ZnS2 (Pa-3)
functional: DFT-PBE
lattice parameter a: 5.999 angstrom
experiment: a = 5.954 Å

trigonal CaIn2Ge2 (P-3m1)
functional: DFT-r2SCAN
lattice parameter a: 4.441 angstrom
c lattice constant: 7.337 angstrom
volumetric mass density: 5.497 g cm⁻³
average nearest-neighbor distance ⟨dNN⟩: 2.791 angstrom

beta-PbO (Pbcm), -1.6% uniaxial strain along [001]
functional: HSE06+D3
lattice parameter a: 6.068 angstrom
b lattice parameter: 5.700 angstrom
c lattice constant: 4.627 angstrom
volumetric mass density: 9.263 g cm⁻³
average nearest-neighbor distance ⟨dNN⟩: 2.222 angstrom
minimum first-shell distance around Pb: 2.222 angstrom
experiment: PbO (Pbcm): a = 5.876 Å (diffraction, on the paper's own axes); unstrained PbO (massicot (orthorhombic), Pbcm): density = 9.64 g/cm³

orthorhombic TiNb2C2 (Immm)
functional: DFT-r2SCAN
lattice parameter a: 3.140 angstrom
b lattice parameter: 4.395 angstrom
c lattice constant: 9.349 angstrom
volumetric mass density: 6.633 g cm⁻³
average nearest-neighbor distance ⟨dNN⟩: 2.158 angstrom